Calculations on K2GaScO4 (P2/m) with r²SCAN+D3(BJ) yield a lowest Γ-point phonon frequency excluding acoustic modes (imaginary reported as negative) of 123.7 cm^-1, an average high-frequency dielectric constant of 3.590 and a long-wavelength refractive index n∞ averaged over polarisation directions of 1.895.
Calculations on NbFeSi (Pnma, orthorhombic) with DFT (r2SCAN) yield a number of electrons in occupied 4d states per Nb atom of 4.5, a band center ε_4d − EF of occupied Nb states of -2.75 eV, a number of electrons in occupied 3d states per Fe atom of 6.8, a band center ε_3d − EF of occupied Fe states of -2.81 eV, a number of electrons in occupied 3p states per Si atom of 3.0 and a band center ε_3p − EF of occupied Si states of -3.96 eV.
With DFT (r2SCAN), we obtain for YNiGe₂(131) (Cmcm, orthorhombic) (terminated by Ni over Ge) a direction-averaged surface stress (tensile positive) of 1.6 N/m.
Calculations on indium on the silver site in Ag₂InAlO₄ (P3̄m1, trigonal) with r²SCAN with HSE06 band edges (remark: further charges may be stable) yield a N_unpaired (q = +2) of 0.00, a N_unpaired (q = +1) of 1 and a N_unpaired (q = 0) of 0.00.
Calculations on LaRh₂Al₅ (Immm, orthorhombic) with DFT (r2SCAN) yield an average partial charge on lanthanum by Bader partitioning of 1.51 e, an average partial charge on rhodium by Bader partitioning of -4.01 e and an average partial charge on aluminum by Bader partitioning of 1.30 e.
As measured, YIn3 (Pm-3m) has a volume of 24.33 Å³/atom (diffraction). With r²SCAN+SOC, we obtain for YIn3 (I4/mmm) a V/N of 25.0 Å³/atom.
Calculations on MgNb₂Co₃Bi₃ (Cc, monoclinic) with DFT (r2SCAN) yield an average partial charge on magnesium by Bader partitioning of 1.59 e, an average partial charge on niobium by Bader partitioning of 1.09 e, an average partial charge on cobalt by Bader partitioning of -0.80 e and an average partial charge on bismuth by Bader partitioning of -0.46 e.
Calculations on Sr₂Au₂Sb (Immm, orthorhombic) with r²SCAN+rVV10 yield a ΔHf of -0.85 eV atom⁻¹.
With DFT (r2SCAN), we obtain for Sc₃Al₃C₂O₅ (P6₃/mmc, hexagonal) a principal component of the electric field gradient at the carbon site of 0.34 ×10²¹ V/m² and a η of the EFG at C of 0.00.
With DFT (r2SCAN), we obtain for FeB-type titanium monosilicide (Pnma, orthorhombic) (at 600 K) (remark: metallic, and in good metals electrons carry most of the heat; by r2SCAN, their part is 35 W/(m K) at 300 K; the lattice part leaves out scattering by electrons, so may be too high) a phonon thermal conductivity along the a axis of 13 W/(m·K), a κph ∥ b of 15 W/(m·K) and a κL along c of 13 W/(m·K).
With r²SCAN with HSE06 band edges, we obtain for Te on Sb's site in TmPtSb (F-43m) (in the growth that favours it most) a defect formation energy at the valence band maximum (q = +1) of 0.53 eV and a defect formation energy at the valence band maximum (q = 0) of 1.14 eV.
With hybrid DFT (HSE06), we obtain for Ba2InSe4 (P-1) a calculated VBM–CBM gap of 1.99 eV.